First-principles data

r2SCAN+rVV10 gives Ir substituting for Co (site 4 of 5) in Co5Pt7 in Cm (1 in 15) a near-Fermi-level density of states (DOS, window half-width ≈ 0.4 eV) of 0.826 states/eV per atom, a spin polarisation in the vicinity of the Fermi level of -40.57 %, a total spin magnetic moment of the cell of 36.24 μ_B and a highest spin moment of any atom of 2.271 μ_B. vdW-DF2 predicts that NiPt in P2/m, no. 10 (+2% uniaxial strain along [001]) has a near-Fermi-level density of states (DOS, window half-width ≈ 0.4 eV) of 1.504 states/eV per atom, a spin polarisation in the vicinity of the Fermi level of -33.99 % and a highest spin moment of any atom of 0.666 μ_B. Experimentally, unstrained Ni0.5Pt0.5 (alloy, Fm-3m) has an ordered moment of 0.28 μB (for Ni, magnetic diffuse neutron scattering). r²SCAN predicts that Au on the Ti site in L12 TiPt<sub>3</sub> (1 in 8) (remark: doubtful) has a near-Fermi-level density of states (DOS, window half-width ≈ 0.4 eV) of 0.451 states/eV per atom. GGA-PBEsol predicts that SnSi<sub>4</sub>Ge<sub>2</sub>C in Pm, no. 6 has a near-Fermi-level density of states (DOS, window half-width ≈ 0.4 eV) of 0.158 states/eV per atom, a highest phonon frequency at q = 0 for the cell used in the calculation of 749.1 cm^-1 and a mixing enthalpy with respect to Pm SnSi<sub>6</sub>C and Pm SnGe<sub>6</sub>C of 0.749 meV atom⁻¹. vdW-DF gives Ti<sub>4</sub>GeBCP in P-6m2, no. 187 (2 + 2 superlattice) a near-Fermi-level density of states (DOS, window half-width ≈ 0.4 eV) of 0.458 states/eV per atom. GGA-PBEsol predicts that Cr2TaNbC4 in P2/m has a near-Fermi-level density of states (DOS, window half-width ≈ 0.4 eV) of 0.595 states/eV per atom, a spin polarisation in the vicinity of the Fermi level of 35.34 % and a highest spin moment of any atom of 1.520 μ_B. LAK gives monoclinic InGaAl4N5As in Cm, No. 8 a near-Fermi-level density of states (DOS, window half-width ≈ 0.4 eV) of 0.032 states/eV per atom.